Simulation summary

When α-Zr (P6₃/mmc) (at 2 GPa) is calculated with PET-OMAD-S (machine-learned potential), the lowest zone-centre optic mode frequency (negative when imaginary) is 62.78 cm-1. When Zr₂BBr₂ (R3̄m) is calculated with r²SCAN+rVV10, the spin polarization of the current (negative for minority spin) is 0.0 %, the √⟨v_F²⟩ is 6.51 10⁵ m/s, the minimum plasma frequency over all directions is 0.56 eV, the resistivity–MFP product is 25.0 10⁻¹⁶ Ω m², the resistivity times electron mean free path along the axis where the product is smallest is 16.8 10⁻¹⁶ Ω m² and the plasma frequency maximized over polarization directions is 4.37 eV. When face-centered cubic Pd (ε = +2.4% along [001], all other strain components zero) is calculated with r2SCAN, the product of resistivity and electron mean free path in the ab plane is 4.499 10⁻¹⁶ Ω m², the c-axis resistivity scaling figure of merit (ρ0λ) is 4.390 10⁻¹⁶ Ω m², the total energy per atom referenced to zero strain is 5.471 meV atom⁻¹ and the longitudinal stress in uniaxial tension (+) or compression (−) is 4.758 GPa. When AuNbO₂Br₄ (P4₂/mmc) is calculated with r²SCAN+rVV10, the maximum on-site magnetic moment is 0.09 μB, the saturation magnetic polarisation Js is 0.01 T, the magnitude of the spin polarization at the Fermi level is 11 % and the energy gain of the FM state over the most stable alternative spin configuration is 12.1 meV per magnetic atom. We ran PET-OMAD-S (machine-learned potential) on RhGa (P2₁3) and found that its G_Hill is 55.84 GPa, its Young's modulus (Voigt–Reuss–Hill average) is 151.6 GPa, its elastic stiffness constant C11 is 257.1 GPa, its elastic stiffness constant C12 is 136.5 GPa, its elastic stiffness constant C44 is 53.04 GPa and its polycrystalline Poisson's ratio ν (Hill average) is 0.357. We ran r2SCAN on fcc Ni (face-centered cubic starting structure) and found that its calculated electronic band gap is 0.00 eV. When it is measured, the band gap is 0 eV (a metal, no gap). We ran r2SCAN on Ta₃Be₂ (P4/mbm) and found that its magnetic moment is 0.00 Bohr magnetons per atom. When HfZrCN (P4/mmm) is calculated with r2SCAN, the elastic-constant Debye temperature TD is 630.4 K. We ran PET-MAD-S 1.6+D3(BJ) (machine-learned potential) on an ultrathin sheet of MgI₂ (parallel-stacked bilayer, I on top of Mg) and found that its interlayer binding energy Eb of the two sheets is 0.192 J m⁻². When LiLaCdSb2 (Pmmm) is calculated with r2SCAN, the heat of formation is -0.71 eV/atom. We ran PET-OMat corrected by r²SCAN on Nd₂Si₂O₇ (C2/m) (temperature: 1200) and found that its mean linear thermal expansion coefficient from 300 to 1200 K by molecular dynamics with a DFT-corrected potential is 0.5 ppm/°C and its abs(mean αL) over 300–1200 K is 0.5 ppm/°C. We ran PBEsol on zinc-blende BP and found that its a is 4.520 Å, its calculated density is 3.005 g/cc, its average distance from each atom to its closest neighbor is 1.957 Å and its mean separation ⟨d⟩ between boron and its 4 closest neighbors is 1.957 Å. Experimentally, it has a = 4.538 Å (zinc blende, single crystal, 100 K, single-crystal XRD) and a density of 2.9 g/cm³ (sphalerite, low-temperature form).